According to r2SCAN+rVV10, Tl2Sb2S (P31m, no. 157) has a volume of 31.7 Å³ per atom.
Experiment gives Ca2NH (Fd-3m) a volume of 16.28 Å³/atom (293 K, diffraction). At the vdW-DF2 level, Ca2NH (R-3m) shows a volume of 16.7 Å³ per atom.
According to r²SCAN, Zr2Ni12P7 (P-6) has a net magnetic moment of 0.00 μB per atom.
At the r²SCAN level, NaLiAuIn (F-43m, no. 216) shows a width of the clear window above the lowest plasmon of 0.00 eV, a width of the hyperbolic range of photon energy of 0.00 eV, a chroma C* of 56, a lightness L* of 89, a redness a* of -9 and a yellowness b* of 56.